Computed values

In the lab, TiO2 (P42/mnm) shows a Poisson's ratio of 0.276 (Hill average of measured elastic constants) and a Debye temperature of 781 K (from elastic constants, from Voigt-Reuss-Hill speeds of measured elastic constants). In the lab, TiO2 (phase not stated) shows a shear modulus of 111 GPa and a transverse speed of sound of 5.13 km/s (298 K). In the lab, TiO2 (rutile, P42/mnm) shows a Young's modulus of 290 GPa and a longitudinal speed of sound of 9.21 km/s. MACE-MPA-0 (machine-learned potential) predicts that cubic titanium dioxide (TiO2) in Fd-3m, No. 227 has a VRH shear modulus G of 12.35 GPa, an aggregate Young's modulus Y (VRH) of 35.24 GPa, a Poisson's ratio from the Hill-averaged bulk and shear moduli of 0.427, a longitudinal sound velocity vl (polycrystalline) of 7.382 km/s, a speed of sound (shear waves, polycrystal) of 2.636 km/s and a θD^el of 305.4 K.

SevenNet-l3i5 (machine-learned potential) predicts that Cs2TaBr6 in Fm-3m has a VRH shear modulus G of 3.34 GPa, an aggregate Young's modulus Y (VRH) of 8.90 GPa, a C11 of 11.97 GPa, a C12 of 7.15 GPa, a C44 of 4.16 GPa and a Poisson's ratio from the Hill-averaged bulk and shear moduli of 0.331.

Stillinger-Weber (force field) gives trigonal Cd5HgS5Se in P3m1, No. 156 a VRH shear modulus G of 36.49 GPa, an aggregate Young's modulus Y (VRH) of 90.99 GPa, a C11 of 110.7 GPa, a C12 of 35.66 GPa, a C13 of 32.46 GPa and a C33 of 116.2 GPa.

PET-MAD-S 1.6 (machine-learned potential) gives tetragonal TaNbW4Mo2 in P-4m2, No. 115 a VRH shear modulus G of 98.80 GPa, an aggregate Young's modulus Y (VRH) of 254.4 GPa, a C11 of 330.7 GPa, a C12 of 132.9 GPa, a C13 of 134.5 GPa and a C33 of 329.5 GPa.

MACE-MPA-0+D3(BJ) (machine-learned potential) gives rhombohedral YAgSeTe in R-3m, No. 166 a VRH shear modulus G of 12.71 GPa, an aggregate Young's modulus Y (VRH) of 35.40 GPa, a C11 of 70.86 GPa, a C12 of 54.47 GPa, a C13 of 42.28 GPa and a C33 of 76.08 GPa.

PET-OMAD-S (machine-learned potential) gives triclinic CuInGeTe3Se in P1, No. 1 a VRH shear modulus G of 17.35 GPa, an aggregate Young's modulus Y (VRH) of 44.28 GPa, a Poisson's ratio from the Hill-averaged bulk and shear moduli of 0.276, a longitudinal sound velocity vl (polycrystalline) of 3.068 km/s, a speed of sound (shear waves, polycrystal) of 1.706 km/s and a θD^el of 185.5 K.

AM05 gives cubic LaAlBr6 in Fm-3m, No. 225 a VRH shear modulus G of 13.37 GPa, an aggregate Young's modulus Y (VRH) of 35.23 GPa, a C11 of 79.39 GPa, a C12 of 8.48 GPa and a C44 of 5.99 GPa.

DFT-PBEsol predicts that hexagonal ScAu5 in P-62m, No. 189 has a VRH shear modulus G of 38.31 GPa, an aggregate Young's modulus Y (VRH) of 106.1 GPa, a C11 of 219.0 GPa, a C12 of 144.5 GPa, a C13 of 109.4 GPa and a C33 of 219.7 GPa.

MACE-MPA-0 (machine-learned potential) predicts that trigonal LaPtBiO6 in P312, No. 149 has a VRH shear modulus G of 36.64 GPa, an aggregate Young's modulus Y (VRH) of 99.41 GPa, a C11 of 183.5 GPa, a C12 of 108.3 GPa, a C13 of 86.88 GPa and a C33 of 133.5 GPa.

rVV10 gives trigonal SnSb4Se7 in P-3m1, No. 164 a VRH shear modulus G of 23.86 GPa, an aggregate Young's modulus Y (VRH) of 59.85 GPa, a C11 of 85.26 GPa, a C12 of 24.87 GPa, a C13 of 26.51 GPa and a C33 of 49.95 GPa.

PET-OMat-S (machine-learned potential) predicts that rhombohedral Cd2HgBeS4 in R3m, No. 160 has a VRH shear modulus G of 14.41 GPa, an aggregate Young's modulus Y (VRH) of 39.85 GPa, a C11 of 67.00 GPa, a C12 of 49.07 GPa, a C13 of 42.14 GPa and a C33 of 116.9 GPa.

PET-OMat-S (machine-learned potential) gives hexagonal Hf4AuGeC2 in P-6m2, No. 187 a VRH shear modulus G of 77.54 GPa, an aggregate Young's modulus Y (VRH) of 198.6 GPa, a C11 of 252.7 GPa, a C12 of 93.10 GPa, a C13 of 103.8 GPa and a C33 of 251.6 GPa.

DFT (LDA) predicts that CsRbPtH2 in R3m has a VRH shear modulus G of 4.87 GPa, an aggregate Young's modulus Y (VRH) of 13.37 GPa, a C11 of 25.21 GPa, a C12 of 15.93 GPa and a C13 of 11.10 GPa.

rVV10 gives monoclinic antimony triiodide (SbI3) in C2/m, No. 12 (with the lattice vectors of RuI3) a VRH shear modulus G of 17.74 GPa, an aggregate Young's modulus Y (VRH) of 48.11 GPa and a Poisson's ratio from the Hill-averaged bulk and shear moduli of 0.356.

MACE-MPA-0 (machine-learned potential) gives Sr3ZnO4 in Pm-3m a VRH shear modulus G of 61.94 GPa, an aggregate Young's modulus Y (VRH) of 151.9 GPa, a C11 of 188.7 GPa, a C12 of 44.37 GPa, a C44 of 55.94 GPa and a Poisson's ratio from the Hill-averaged bulk and shear moduli of 0.226.

SevenNet-0 (machine-learned potential) gives orthorhombic YCo2Si in Cmcm, No. 63 a VRH shear modulus G of 52.30 GPa, an aggregate Young's modulus Y (VRH) of 140.1 GPa, a Poisson's ratio from the Hill-averaged bulk and shear moduli of 0.340, a longitudinal sound velocity vl (polycrystalline) of 5.869 km/s, a speed of sound (shear waves, polycrystal) of 2.893 km/s and a θD^el of 387.0 K.